Computed values

| Compound | Space group | Case | Method | Remark | Result | lab value |
|---|---|---|---|---|---|---|
| lanthanum cadmium aluminum oxide LaCdAlO4 | I4mm | - | HSE06 | - | computed least direct gap 3.98 eV | - |
| Na2Au8InAl7 intermetallic | C2 | - | r2SCAN | - | formation energy -0.43 eV/atom | - |
| CrS | F-43m | - | r2SCAN | - | computed band gap 0.00 eV | - |
| barium calcium chloride Ba3Ca2Cl9 | I-4m2 | - | r²SCAN+rVV10 | - | computed band gap 0.00 eV | - |
| potassium lithium niobium fluoride K2LiNbF6 | I4/mmm | - | r2SCAN | - | volume 13.8 Å³/atom | - |
| sodium gallium fluoride NaGaF4 | C2 | - | r2SCAN | - | energy above competing phases 29 meV/atom | - |
| cubic barium dichloride | Fm-3m | - | LDA | - | computed smallest direct gap 5.374 eV | - |
| copper magnesium oxide CuMg3O4 | Cmmm | - | r2SCAN | - | largest atomic moment 0.67 μB; magnetisation 0.00 T; lead of parallel spins over the best other order -2 meV per magnetic atom | - |
| ThTe | Pm-3m | - | r2SCAN | - | energy above competing phases -58 meV/atom; states at Fermi level 0.43 per eV per atom | - |
| K2NiF4-type barium orthoplumbate | - | (001) facet, t_film = 19.9 Å | HSE06@PBE | doubtful: the step to a band edge, which was taken from another method's bands, may not hold here | computed band gap 2.50 eV | bulk Ba2PbO4 (tetragonal, I4/mmm): band gap 1.7 eV (powder) |
| Li3NbO4 (trilithium niobate) | I-42m | - | HSE06 | - | volume 11.4 Å³/atom | Li3NbO4 (C2/m): volume 9.48 Å³/atom (300 K, diffraction) |
| Mg3NbO4N | P1 | - | r2SCAN | - | computed band gap 2.99 eV | - |
| Th2N2ICl | P4mm | - | r²SCAN+rVV10 | - | computed band gap 2.92 eV | - |
| TaTiAl6 intermetallic | Cmmm | - | PBE | - | volume 15.9 Å³/atom | - |
| cesium manganese chloride CsMnCl4 | P2_1/c | - | r²SCAN+U | - | magnetic moment 0.00 μB/atom | - |
| K5NaC6O18 | P1 | - | PBEsol | - | density 2.10 g/cm³ | - |
| manganese palladium fluoride Mn3Pd2F10 | Pbcn | - | r²SCAN+U | - | largest atomic moment 4.19 μB; magnetisation 0.00 T; lead of parallel spins over the best other order -77 meV per magnetic atom | - |
| silver gallium aluminum telluride Ag2GaAlTe4 | I-4 | - | HSE06 | - | computed least direct gap 1.64 eV | - |
| zirconium copper germanide Zr3Cu4Ge2 | P-62m | - | r2SCAN | - | formation energy -0.53 eV/atom | - |
| FrAsS2 | Cc | - | r2SCAN | - | density 4.09 g/cm³; energy above competing phases 7 meV/atom | - |
| cesium iron hydride CsFeH3 | P6_3/mmc | - | r2SCAN | the magnetic order is undecided | magnetic moment 0.00 μB/atom | - |
| LuS | Fm-3m | on the lattice of LaS | MACE-MPA-0 (machine-learned potential) | - | bulk modulus 26 GPa | - |
| hcp elemental magnesium | P6_3/mmc | - | PBEsol | - | resistivity at 300 K 3.7 μΩ cm | resistivity 4.47 μΩ cm (273 K) |
| potassium palladium oxide K2PdO3 | C2/m | spin polarization neglected | PBE | - | formation energy -0.88 eV/atom | - |
| FeO (iron monoxide) | P-1 | - | r2SCAN | - | volume 9.6 Å³/atom | FeO (R-3m): volume 10.05 Å³/atom (10 K, diffraction) |
| D019 ZrNi3 | P63/mmc | - | PW91 | - | formation energy -0.49 eV/atom | - |
| La3Ir2Pt | R-3c | - | r2SCAN | - | computed band gap 0.00 eV | - |
| V3Ga (vanadium-gallium) | P6_3/mmc | - | SevenNet-0 (machine-learned potential) | - | lowest optical phonon at the zone centre (negative if imaginary) -48.29 cm⁻¹ | - |
| sodium fluoride Na2F | P-3m1 | - | PBEsol | - | resistivity from phonons at 300 K (in the basal plane) 4.856 μΩ cm; electrons' mean free path at 300 K 39.14 nm | - |
| cubic double perovskite Sr2GaSbO6 | - | - | PBEsol | - | computed band gap 1.02 eV | Sr2GaSbO6 (B-site ordered tetragonal double perovskite, I4/m): band gap 3.83 eV (powder, 300 K, diffuse reflectance) |
| Cd2SSe | P4/mmm | -1.6% uniaxial strain along [001] | PBEsol+D3 | - | volume 20.7 Å³/atom | - |
| rubidium gold telluride RbAuTe | Pmma | - | r2SCAN | - | density 6.12 g/cm³; cohesive energy 2.94 eV/atom | - |